Crystal & Space group & Theory & Hydrostatic bulk modulus [GPa] & expt. \\
\hline
rucklidgeite (PbBi2Te4) & R-3m & r²SCAN+rVV10 & 32.0 & bulk modulus = 41.5 GPa (powder, synchrotron X-ray diffraction in a diamond anvil cell) \\